Computed values

Formula & Symmetry & Theory & Formation enthalpy [eV/atom] & measured \\
\hline
barium silver oxide (Ba3AgO) & C2/m & r²SCAN+rVV10 & -1.12 & - \\
intermetallic Ca4Cu3Al & Pmm2 & r2SCAN meta-GGA & -0.12 & - \\
intermetallic MgZrIrAl & F-43m & PET-MAD-S 1.6 (machine-learned potential) & -0.62 & - \\
strontium zinc bismuth arsenide (Sr2ZnBiAs) & Cmc2_1 & r²SCAN+rVV10 & -1.01 & - \\
Li5Fe4SiO4(PO4)3 & P1 & r²SCAN+U & -2.34 & - \\
C16H12F6N2O2Pd & P-1 & r²SCAN+rVV10 & -0.48 & - \\
Cu2GeSe3 & Cmc2_1 & r2SCAN meta-GGA & -0.28 & Cu2GeSe3 (Cc): formation enthalpy = -173.9 kJ/mol (powder, 298 K, EMF with a solid Cu+ electrolyte) \\
K2SrCdSb2 & P-4m2 & MS2 & -0.60 & - \\